Computed values

DFT (r2SCAN) predicts that PdNi5Co2 (Pbam) has an unscreened plasma frequency of 5.98 eV, a Fermi-surface rms average of v_F of 3.44 ×10⁵ m/s, a figure of merit ρ_0λ of 6.99 ×10⁻¹⁶ Ω m², a min. plasma freq. of 5.75 eV, a largest principal plasma frequency of 6.14 eV and a ρλ product along the best axis of 6.54 ×10⁻¹⁶ Ω m².

HSE06 with spin–orbit coupling predicts that electrons as charge carriers in MgLaBaSbO6 (F-43m) has a (S²σ/τ)_max at T = 900 K of 42 ×10¹⁰ W/(m K² s).

r2SCAN with spin–orbit coupling predicts that ZnSrAsF (P4/nmm) (remark: The undoped crystal's own electrons and holes change the coefficient by 10 μV/K or more up to 10¹⁸ per cm³ at 900 K, and the second set's often at heavier doping and lower temperature too. Those values hang on the gap, and on giving electrons and holes the same relaxation time. r2SCAN usually makes a gap too narrow. HSE06 gives these bands a gap of 1.42 eV) has an undoped conductivity σ along lattice vector a divided by scattering time τ at 600 K of 0.00076 ×10¹⁸ per Ω m s, an undoped conductivity σ along lattice vector a divided by scattering time τ at 900 K of 0.034 ×10¹⁸ per Ω m s, an undoped electrical conductivity over relaxation time along the c axis at 600 K of 2.6e-05 ×10¹⁸ per Ω m s and an undoped electrical conductivity over relaxation time along the c axis at 900 K of 0.00086 ×10¹⁸ per Ω m s.

Measurements on C10H4Br4N2 (P-1) find a volume of 15.48 Å³/atom (110 K, diffraction). r2SCAN+rVV10 gives C10H4Br4N2 (P-1) a volume of 15.2 Å³ per atom.

DFT (LDA) gives Pd6CuCr (P4/mmm) (remark: not the ground state) a magnetic moment per atom of 0.28 Bohr magnetons per atom.

PBE0 gives GaCuMg2Se4 (I-4) (external pressure of 6 GPa) a theoretical E_g of 3.25 eV.

r2SCAN+U gives Pu2O9As2 (C222_1) an avg. Bader charge (Pu) of 2.63 e, an avg. Bader charge (As) of 2.88 e and an avg. Bader charge (O) of -1.22 e.

DFT (r2SCAN) predicts that a neutral Ca vacancy defect in calcium monophosphide (P-62m) (Wyckoff position 3g (0.64, 0, 0.5), Ca-rich limit) has a defect formation energy without geometry optimisation of 4.41 eV and a change in total magnetic moment of 0.0 μ_B.